Calculated properties

Compound	Space group	System	Functional	Result	lab value
Cs₅NiAs₂	#63	-	r²SCAN+rVV10	mean atomic volume 40.4 Å^3/atom	-
SrAl₂O₄	#62	-	HSE06 hybrid DFT	theoretical Eg 6.25 eV	SrAl2O4 (P21): band gap = 6.5 eV
Ag₄InGa	#38	1/1 SL	MACE-MPA-0 (machine-learned potential)	mean atomic volume 18.7 Å^3/atom	-
IrCuCdH₆	#5	-	r2SCAN meta-GGA	mean Bader atomic volume of iridium 18.0 Å^3; mean Bader atomic volume of copper 13.2 Å^3; mean Bader atomic volume of cadmium 20.6 Å^3; mean Bader atomic volume of hydrogen 6.5 Å^3	-